triclinic Mn2CrV3(PO4)6 (P1) by hybrid DFT (HSE06) => largest sphere-integrated Mn moment magnitude 4.37 μ_B, largest sphere-integrated Cr moment magnitude 2.41 μ_B, largest sphere-integrated V moment magnitude 1.51 μ_B
Na2CaCoO4 (I-4) by hybrid DFT (HSE06) => largest sphere-integrated Co moment magnitude 2.21 μ_B, largest sphere-integrated O moment magnitude 0.12 μ_B
rhombohedral Ra4CaMn2MoO12 (R3m) by hybrid DFT (HSE06) => largest sphere-integrated Mn moment magnitude 2.58 μ_B
orthorhombic CuZnSnO4 (Imma) by hybrid DFT (HSE06) => largest sphere-integrated Cu moment magnitude 0.75 μ_B, largest sphere-integrated O moment magnitude 0.12 μ_B
monoclinic Cs2CuF8 (C2/m) by hybrid DFT (HSE06) => largest sphere-integrated Cu moment magnitude 0.53 μ_B, largest sphere-integrated F moment magnitude 0.21 μ_B
monoclinic Cs3MoBr7 (Cm) by hybrid DFT (HSE06) => largest sphere-integrated Mo moment magnitude 1.53 μ_B
NaSc2UO6 (R3) by hybrid DFT (HSE06) => largest sphere-integrated U moment magnitude 0.88 μ_B
monoclinic Bi2MgNiO6 (P21/c) by hybrid DFT (HSE06) => largest sphere-integrated Ni moment magnitude 1.70 μ_B, largest sphere-integrated O moment magnitude 0.14 μ_B
orthorhombic BaHoFe2O5 (Pmma) by hybrid DFT (HSE06) (remark: 4f moments left out) => largest sphere-integrated Fe moment magnitude 3.79 μ_B, largest sphere-integrated O moment magnitude 0.14 μ_B
ScCrO4 (C2221) by hybrid DFT (HSE06) => largest sphere-integrated Cr moment magnitude 0.78 μ_B
tetragonal CoFe2F8 (I-42m) by hybrid DFT (HSE06) => largest sphere-integrated Fe moment magnitude 4.08 μ_B, largest sphere-integrated Co moment magnitude 2.61 μ_B
Co2TiO4 (Imma) by hybrid DFT (HSE06) => largest sphere-integrated Co moment magnitude 2.59 μ_B; vs measured: Co2TiO4 (alloy, Fd-3m): ordered moment 2.11 μB (for Co, 1.6 K, neutron powder diffraction)
Li2CeMoF8 (P-1) by hybrid DFT (HSE06) => largest sphere-integrated Mo moment magnitude 1.75 μ_B, largest sphere-integrated Ce moment magnitude 0.94 μ_B
tetragonal FeVAsO6 (P42nm) by hybrid DFT (HSE06) => largest sphere-integrated Fe moment magnitude 4.02 μ_B, largest sphere-integrated V moment magnitude 0.81 μ_B
Nb2MoTe4Se2 (R3m) by hybrid DFT (HSE06) => largest sphere-integrated Nb moment magnitude 0.65 μ_B
triclinic AgFe2I2Br6 (P-1) by hybrid DFT (HSE06) => largest sphere-integrated Fe moment magnitude 3.89 μ_B, largest sphere-integrated Br moment magnitude 0.16 μ_B
monoclinic Ag3MnF6 (P21/c) by hybrid DFT (HSE06) => largest sphere-integrated Mn moment magnitude 3.31 μ_B
SnNbCl6 (C2/m) by hybrid DFT (HSE06) => largest sphere-integrated Nb moment magnitude 0.64 μ_B
rhombohedral Mn2CrTaO6 (R3) by hybrid DFT (HSE06) => largest sphere-integrated Mn moment magnitude 4.18 μ_B, largest sphere-integrated Cr moment magnitude 2.44 μ_B
orthorhombic AgF2 (Immm) by hybrid DFT (HSE06) => largest sphere-integrated Ag moment magnitude 0.62 μ_B; vs measured: AgF2 (orthorhombic, Pbca): ordered moment 0.66 μB (for Ag, 4.2 K)
cubic Mg6FeO8 (Fm-3m) by hybrid DFT (HSE06) => largest sphere-integrated Fe moment magnitude 1.90 μ_B
rhombohedral LiCa3FeO6 (R-3c) by hybrid DFT (HSE06) => largest sphere-integrated Fe moment magnitude 2.70 μ_B
tetragonal PbCrF4 (I4/mcm) by hybrid DFT (HSE06) => largest sphere-integrated Cr moment magnitude 3.08 μ_B
monoclinic Ag2OF2 (C2/m) by hybrid DFT (HSE06) => largest sphere-integrated O moment magnitude 0.52 μ_B, largest sphere-integrated Ag moment magnitude 0.11 μ_B